Computed values

AgHg₂InTe₄ (I4̄2m) (300 K) was studied in r2SCAN+rVV10, where its phonon frequency at 50% of cumulative κ_lat (grain size 100 nm) equals 27 1/cm and its phonon frequency at 90% of cumulative κ_lat (grain size 100 nm) equals 78 1/cm. As₂CaCuO₇ (P2₁/c) was studied in r²SCAN, where its elastic constant C11 equals 143 GPa, its elastic constant C12 equals 61.0 GPa, its elastic constant C13 equals 50.2 GPa, its elastic constant C22 equals 163 GPa, its elastic constant C23 equals 56.4 GPa and its elastic constant C33 equals 111 GPa. Within r²SCAN, BaIrO₆Si (P312) is found to have a crystallographic density D_x of 6.018 g/cm3, an avg. NN distance r_NN of 1.908 Å, an a-axis length of 4.992 Å, a cell length c of 5.799 Å and an avg. NN distance at the Si site (6 neighbors) of 1.794 Å. Within GW (G₀W₀@r2SCAN), Se2O5 (P21/c) is found to have a calculated energy gap of 5.75 eV. Experimentally, AgGaTe2 (I-42d) has a thermal conductivity of 1 W/(m K) (chalcopyrite, 300 K). chalcopyrite AgGaTe₂ was studied in Boltzmann equation in r2SCAN, where its coherence fraction κ_C/(κ_P + κ_C) at room temperature from r2SCAN BTE calculations equals 5.00 %, its anisotropy factor κ_lat(max)/κ_lat(min) at room temperature from the BTE with the r2SCAN meta-GGA equals 1.02, its lowest principal lattice thermal conductivity at room temperature from the phonon Boltzmann equation with r2SCAN force constants equals 1.69 W/m·K, its average phonon linewidth-to-frequency ratio at room temperature from the Boltzmann transport equation with r2SCAN equals 3.11 % and its lattice thermal conductivity (κ_xx + κ_yy + κ_zz)/3 at room temperature in r2SCAN equals 1.7 W/m·K. LiNa₂Se₆Y₃ (C2/m) was studied in r2SCAN+rVV10 (remark: without LO-TO splitting), where its highest phonon wavenumber at q = 0 (without LO–TO splitting) equals 235 1/cm. Pb₃SnTe₄ (P4/mmm) was studied in HSE06 + SOC, where its a-axis electrical conductivity per relaxation time σ/τ of the undoped material at room temperature equals 0.63 ×10¹⁸ per Ω m s, its a-axis electrical conductivity per relaxation time σ/τ of the undoped material at 600 K equals 2.3 ×10¹⁸ per Ω m s, its a-axis electrical conductivity per relaxation time σ/τ of the undoped material at 900 K equals 5.1 ×10¹⁸ per Ω m s, its undoped electrical conductivity over relaxation time along the c axis at room temperature equals 0.62 ×10¹⁸ per Ω m s, its undoped electrical conductivity over relaxation time along the c axis at 600 K equals 2.2 ×10¹⁸ per Ω m s and its undoped electrical conductivity over relaxation time along the c axis at 900 K equals 5.0 ×10¹⁸ per Ω m s. Within r²SCAN, a Mo-for-In substitution in InNbO₄ (P2/c) (1-in-4 replacement) (remark: doubtful) is found to have a max. atomic spin moment m_s of 1.869 Bohr magnetons. Within r²SCAN, CuIrNSr₂ (P4/mmm) is found to have an elastic constant C11 of 115 GPa, an elastic constant C12 of 21.3 GPa, an elastic constant C13 of 32.5 GPa, an elastic constant C33 of 368 GPa, an elastic constant C44 of 24.1 GPa and an elastic constant C66 of 21.8 GPa. 3R-CuO₂Sc was studied in r2SCANh, where its net spin moment equals 0.00 μB/atom. Within r²SCAN, AlCaMg₁₁ (C2/m) is found to have a modulus of rigidity of 27 GPa and a Young's modulus (Y) of 65 GPa. A Pb-for-Bi substitution in Bi₂Mo₃O₁₂ (P2₁/c) (4e (0.09, 0.13, 0.42)) was studied in r2SCAN with HSE06 band edges (remark: further charges may be stable), where its trap level E_t − E_v (+1/-1) equals 0.93 eV and its trap depth E_c − E_t (+1/-1) equals 2.75 eV. Within r²SCAN, 3R β-CuSCN (R3m) is found to have a linear pressure coefficient of E_g of -71.7 meV/GPa, a calculated volumetric deformation potential of the energy gap of 3.22 eV, a calculated derivative of the smallest direct gap with respect to ln V of -2.37 eV and a bulk modulus −V(∂P/∂V) of 44.9 GPa. Within HSE, AgCdCuSe₄Sn (I4̄) (elements: metals) is found to have a minimum anti-site pair energy of 0.16 eV. Within r2SCAN+rVV10, In₂TaTi₃ (Cmmm) is found to have a formation energy of -0.19 eV/atom. Conduction electrons in Hg₂(H₄TeO₆)(H₆TeO₆)·2H₂O (P1̄) was studied in r2SCAN + SOC, where its S (300 K, doping 1e+18 cm⁻³) equals -594 uV/K, its S (300 K, doping 1e+19 cm⁻³) equals -397 uV/K, its S (300 K, doping 1e+20 cm⁻³) equals -207 uV/K and its S (300 K, doping 1e+21 cm⁻³) equals -50 uV/K. Ca3Ag2Sn2P4 (P-3m1) was studied in r2SCAN+rVV10, where its modulus of rigidity equals 21.2 GPa, its Young's modulus (Y) equals 55.9 GPa, its Poisson coefficient equals 0.32, its crystallographic density D_x equals 4.49 g/cm3, its bulk modulus −V(∂P/∂V) equals 45.9 GPa and its universal elastic anisotropy (A_U) equals 1.2. Within r²SCAN, Rh2TeO6 (Pnnm) is found to have a modulus of rigidity of 108 GPa and a Young's modulus (Y) of 276 GPa. Fm-3m LiF(100) on R-3m NaRhO2(10-14) was studied in r2SCAN+rVV10, where its work of separation (WoS) equals 0.552 J/m^2, its minimum interfacial distance equals 2.01 Å and its interfacial dipole shift equals -0.577 eV. BMg₂Pd₄Pt₂ (I4/mmm) was studied in r²SCAN, where its electronic DOS at the Fermi energy equals 0.36 per eV per atom. Within r²SCAN, the AlBRu (1 5 0) surface (Cmcm) is found to have a WF of 4.82 eV. Within r²SCAN, Al₆HfV (P4/mmm) is found to have a formation energy of -0.36 eV/atom. When C24H56BiI9N4 (P-1) is measured, the volume is 12.49 Å³/atom (290 K, diffraction). C24H56BiI9N4 (P-1) was studied in r²SCAN (remark: doubtful: the cell isn't fully relaxed), where its volume per atom equals 12.8 Å³/atom. NiPuS₃Sr (Cmcm) was studied in r²SCAN, where its principal EFG component V_zz at the Sr site equals 3.07 ×10²¹ V/m², its EFG asymmetry parameter η at the Sr site equals 0.40, its absolute value of the nuclear quadrupole coupling constant of strontium equals 22.6 MHz, its Sr NQR frequency ν_NQR (highest line) equals 3.72 MHz, its principal EFG component V_zz at the Ni site equals -2.56 ×10²¹ V/m² and its EFG asymmetry parameter η at the Ni site equals 0.62. the Cs₃LiSi₁₆Sr₆ (1 0 1) surface (I4̄2d) was studied in r²SCAN, where its surface energy equals 0.33 J/m^2. NbO₆Ta₂ (P4₂/mnm) was studied in r²SCAN, where its distance between the nearest tantalum and oxygen atoms equals 1.98 Å and its distance between the nearest niobium and oxygen atoms equals 2.13 Å. delafossite CoCuO₂ was studied in r2SCAN+U, where its absolute value of the nuclear quadrupole coupling constant of cobalt equals 3.09 MHz, its Co NQR frequency ν_NQR (highest line) equals 0.661 MHz, its principal EFG component V_zz at the O site equals 1.76 ×10²¹ V/m², its EFG asymmetry parameter η at the O site equals 0.00, its absolute value of the nuclear quadrupole coupling constant of oxygen equals 1.09 MHz and its O NQR frequency ν_NQR (highest line) equals 0.327 MHz. a film of HfW₂ on AlGaN₂(0001) was studied in r²SCAN, where its interfacial energy per unit area (γ_int) equals -0.45 J/m^2. AlMg₃Sr₄ (P4/mmm) was studied in r²SCAN, where its formation energy equals -0.07 eV/atom. Mg on Zr's site next to Si on Zr's site in monoclinic ZrO2 (P21/c) was studied in HSE (remark: some electrons of Mg_Zr–Si_Zr(-3) may be the host's own; some electrons of Si_Zr(-2) may be the host's own), where its association energy (Fermi level at the conduction band minimum, positive = bound) equals -0.12 eV. A H interstitial defect in As₂CaO₆ (P3̄1m) (in the growth regime where the defect forms most readily) was studied in r2SCAN with HSE06 band edges (remark: further charges may be stable), where its formation energy with the Fermi level at midgap equals 0.43 eV. Within r2SCAN+rVV10, SrZrTe4 (Cmcm) is found to have a formation energy of -1.12 eV/atom.